DFT results

[r2SCAN+rVV10] rhombohedral ordered Mg₀.₅Cd₀.₅Te (space group R3m, #160): bulk modulus = 40 GPa
[r2SCAN+rVV10] AgBi2SbS5 (space group Cmc21): bulk modulus = 39 GPa
[r2SCAN meta-GGA] hexagonal NiBa₃C₆ (space group P6₃/m, #176): bulk modulus = 47 GPa
[r2SCAN meta-GGA] tetragonal InZnHf₂ (space group P4/mmm, #123): bulk modulus = 111 GPa
[r2SCAN+rVV10] C10H10CaO8S2 (space group P-1): bulk modulus = 27 GPa
[N12] tetragonal ordered Cd₀.₅Zn₀.₅Te (space group P4/mmm, #123): bulk modulus = 52 GPa
[PET-OMat-S (machine-learned potential)] monoclinic BiIn₂Ni₂Pd₂Sb (space group Pm, #6): bulk modulus = 92 GPa
[r2SCAN meta-GGA] rhombohedral Ni₁₂ZrB₆ (space group R-3m, #166): bulk modulus = 234 GPa
[DFT-LDA] cubic GaIrHfMg (space group F-43m, #216): bulk modulus = 171 GPa
[r2SCAN meta-GGA] Ni3RhAs4Se4 (space group P1): bulk modulus = 101 GPa
[r2SCAN+U+rVV10] triclinic Ni₄N₈O₂₃ (space group P1, #1): bulk modulus = 44 GPa
[PET-OMat-S (machine-learned potential)] rhombohedral ScMg₂N (space group R-3m, #166): bulk modulus = 60 GPa
[r2SCAN meta-GGA] orthorhombic CuCaGe (space group Pnma, #62): bulk modulus = 69 GPa
[DFT (PBEsol)] tetragonal MgRb₂H₄ (space group I4/mmm, #139), on the lattice of Cs2MgH4: bulk modulus = 10 GPa
[PET-MAD-S 1.6 (machine-learned potential)] monoclinic Ca₂BaI₅Br (space group Cm, #8): bulk modulus = 18 GPa
[r2SCAN+rVV10] zinc-blende CuCl (space group F-43m): bulk modulus = 61 GPa [expt.: bulk modulus = 39.8 GPa (from measured elastic constants)]
[r2SCAN meta-GGA] LiFe3Ni3P4 (space group P-6m2): bulk modulus = 139 GPa
[r2SCAN meta-GGA] cubic GaZnCu₂ (space group Fm-3m, #225): bulk modulus = 133 GPa
[r2SCAN meta-GGA] orthorhombic AlGa₂Ti₃ (space group Cmmm, #65): bulk modulus = 126 GPa
[r2SCAN meta-GGA] hexagonal V₂GeN (space group P6₃/mmc, #194): bulk modulus = 159 GPa
[r2SCAN meta-GGA] orthorhombic Zr₄ON₃ (space group Cmmm, #65): bulk modulus = 240 GPa
[r2SCAN meta-GGA] hexagonal CuZr₆As₂ (space group P-62m, #189): bulk modulus = 127 GPa
[PET-OMAD-S (machine-learned potential)] trigonal Cd₂Ag₂ScLaAs₄ (space group P3m1, #156): bulk modulus = 74 GPa
[r2SCAN meta-GGA] cubic Re₂Hf₃Li (space group Fd-3m, #227): bulk modulus = 156 GPa